DFT results

crystal & space group & case & method & result & experiment \\
\hline
tetragonal Ni$_{12}$CuGe$_3$ & P4/mmm & - & r²SCAN & ΔE$_{hull}$ 27 meV atom⁻¹; E$_{coh}$ 4.62 eV per atom; total DOS at the Fermi energy 0.77 per eV per atom; band value of the electronic specific heat coefficient 29.1 mJ/(mol K²); density ρ 9.33 g/cm3 & - \\
AlGeTe3 & P-31m & - & r²SCAN+rVV10 & constant-volume heat capacity (Cv, 50 K) 51.0 J/(mol K); constant-volume heat capacity (Cv, 100 K) 87.5 J/(mol K); constant-volume heat capacity (Cv, 200 K) 112.0 J/(mol K); constant-volume heat capacity (Cv, 298 K) 118.5 J/(mol K); constant-volume heat capacity (Cv, 600 K) 123.0 J/(mol K); constant-volume heat capacity (Cv, 1000 K) 124.0 J/(mol K) & - \\
monoclinic Ni$_2$GaSe$_2$S & Cc & - & r²SCAN & ΔE$_{hull}$ 71 meV atom⁻¹; E$_{coh}$ 3.83 eV per atom; total DOS at the Fermi energy 0.10 per eV per atom; band value of the electronic specific heat coefficient 1.38 mJ/(mol K²); density ρ 5.30 g/cm3 & - \\
YScInAl & F-43m & - & r²SCAN & ΔE$_{hull}$ 95 meV atom⁻¹; E$_{coh}$ 4.00 eV per atom; total DOS at the Fermi energy 0.45 per eV per atom; band value of the electronic specific heat coefficient 4.28 mJ/(mol K²); density ρ 5.00 g/cm3 & - \\
orthorhombic Fe$_3$Pd$_3$Pt$_2$ & Cmmm & - & r²SCAN & ΔE$_{hull}$ 25 meV atom⁻¹; E$_{coh}$ 4.93 eV per atom; total DOS at the Fermi energy 0.53 per eV per atom; band value of the electronic specific heat coefficient 9.92 mJ/(mol K²); density ρ 12.84 g/cm3; energy of formation including the spin-orbit interaction -0.215 eV per atom & - \\
rhombohedral YSc$_2$MgPt$_4$ & R-3m & - & r²SCAN & ΔE$_{hull}$ 57 meV atom⁻¹; E$_{coh}$ 5.76 eV per atom; total DOS at the Fermi energy 0.56 per eV per atom; band value of the electronic specific heat coefficient 10.56 mJ/(mol K²); density ρ 11.17 g/cm3; energy of formation including the spin-orbit interaction -1.151 eV per atom & - \\
orthorhombic RhCu$_3$Al$_6$ & Pnnm & - & r²SCAN & ΔE$_{hull}$ 83 meV atom⁻¹; E$_{coh}$ 4.23 eV per atom; total DOS at the Fermi energy 0.22 per eV per atom; band value of the electronic specific heat coefficient 5.2 mJ/(mol K²); density ρ 5.15 g/cm3 & - \\
Ni3AgSn2Sb & Cm & - & PBEsol+DMFT & electronic specific heat coefficient C$_{el}$/T 9.219 mJ/(mol K²) & - \\
Ca2MnRh3Ge4 & P-4m2 & - & r²SCAN & ΔE$_{hull}$ 117 meV atom⁻¹; E$_{coh}$ 4.59 eV per atom; total DOS at the Fermi energy 0.57 per eV per atom; band value of the electronic specific heat coefficient 13.4 mJ/(mol K²); density ρ 6.75 g/cm3 & - \\
ZrVSe4 & P2/m & - & PBEsol+DMFT & electronic specific heat coefficient C$_{el}$/T 27.552 mJ/(mol K²) & - \\
monoclinic YCoNi$_3$Sn$_6$ & Cm & -3% biaxial strain in the (001) plane, other dimensions held & PBEsol+DMFT & electronic specific heat coefficient C$_{el}$/T 17.93 mJ/(mol K²) & - \\
cubic Ce$_3$SiCl$_3$ & Pm-3m & - & r²SCAN+rVV10 & E$_{coh}$ 4.96 eV per atom; total DOS at the Fermi energy 0.52 per eV per atom; band value of the electronic specific heat coefficient 8.61 mJ/(mol K²); density ρ 4.62 g/cm3 & - \\
monoclinic La$_2$Ni$_2$Cu$_3$ & C2/m & - & r²SCAN & ΔE$_{hull}$ 28 meV atom⁻¹; E$_{coh}$ 4.32 eV per atom; total DOS at the Fermi energy 0.40 per eV per atom; band value of the electronic specific heat coefficient 6.51 mJ/(mol K²); density ρ 7.89 g/cm3 & - \\
hexagonal V$_2$Mn$_{12}$P$_7$ & P-6 & - & r²SCAN & ΔE$_{hull}$ 77 meV atom⁻¹; E$_{coh}$ 3.95 eV per atom; total DOS at the Fermi energy 0.33 per eV per atom; band value of the electronic specific heat coefficient 16.2 mJ/(mol K²); density ρ 6.17 g/cm3 & - \\
Pt5Pd3 & R-3m & - & PBEsol+DMFT & electronic specific heat coefficient C$_{el}$/T 40.200 mJ/(mol K²) & - \\
tetragonal Hf$_5$FeSb$_2$ & I4/mcm & - & r²SCAN & ΔE$_{hull}$ 18 meV atom⁻¹; E$_{coh}$ 5.64 eV per atom; total DOS at the Fermi energy 0.74 per eV per atom; band value of the electronic specific heat coefficient 14.08 mJ/(mol K²); density ρ 12.07 g/cm3; energy of formation including the spin-orbit interaction -0.445 eV per atom & - \\
rhombohedral Sc$_4$Zn$_3$Ge & R-3m & - & r²SCAN & ΔE$_{hull}$ 67 meV atom⁻¹; E$_{coh}$ 3.56 eV per atom; total DOS at the Fermi energy 0.71 per eV per atom; band value of the electronic specific heat coefficient 13.44 mJ/(mol K²); density ρ 5.06 g/cm3 & - \\
ScRh2Sb & P4/mmm & - & r²SCAN & ΔE$_{hull}$ 90 meV atom⁻¹; E$_{coh}$ 5.16 eV per atom; total DOS at the Fermi energy 0.76 per eV per atom; band value of the electronic specific heat coefficient 7.16 mJ/(mol K²); density ρ 9.28 g/cm3; energy of formation including the spin-orbit interaction -0.795 eV per atom & - \\
LaNiO3 & R-3c & - & r²SCAN+U & V(300 K) 11.54 Å³/atom; mass density at 300 K 7.07 g/cm3; static bulk modulus 173 GPa; bulk modulus (0 K) 168 GPa; bulk modulus (300 K) 163 GPa; heat capacity at constant pressure (T = 300 K) 106.0 J/(mol K) & volume = 11.30 Å³/atom (diffraction), density = 7.219 g/cm³ (rhombohedral), bulk modulus = 188 GPa (powder, room-temperature measurement) \\
orthorhombic Fe$_{14}$ZnGe & Cmmm & - & r²SCAN & ΔE$_{hull}$ 23 meV atom⁻¹; E$_{coh}$ 4.43 eV per atom; total DOS at the Fermi energy 0.47 per eV per atom; band value of the electronic specific heat coefficient 17.8 mJ/(mol K²); density ρ 7.99 g/cm3 & - \\
tetragonal Mn$_3$InAl$_5$ & P4/nmm & element: In & PET-OMat, harmonic, on a structure that the potential relaxed and DFT didn't & upper-to-lower edge frequency ratio of the lowest phonon band gap (machine-learning potential, 1 if no gap) 1; ZPE (MLIP) 41.7 meV atom⁻¹; MLIP vibrational entropy S$_{vib}$ at 298 K 246.6 J/(mol K); In-projected average phonon frequency ⟨ω⟩ (ML potential) 71 cm⁻¹; average In force constant (MLIP) 42 N/m & - \\
cubic Nb$_3$Ir & Pm-3n & - & PBEsol & average linear thermal expansion coefficient at 300 K 5.420 ×10⁻⁶ K⁻¹; Grüneisen γ(300 K) 1.633; C$_p$(300 K) 97.04 J/(mol K); S at 298.15 K 132.80 J/(mol K) & - \\
tetragonal Zr$_{12}$CuIn$_3$ & P4/mmm & - & r²SCAN & ΔE$_{hull}$ 44 meV atom⁻¹; E$_{coh}$ 5.16 eV per atom; total DOS at the Fermi energy 0.95 per eV per atom; band value of the electronic specific heat coefficient 36.0 mJ/(mol K²); density ρ 7.19 g/cm3 & - \\
rhombohedral Sc$_7$In$_{24}$SbS$_{48}$ & R3 & element: Sb & a learned potential, harmonic, at constant volume, without any electrons' part, on a structure that the potential relaxed and DFT didn't & harmonic phonon heat capacity at 298 K calculated with a machine-learned potential 1816 J/(mol K) & - \\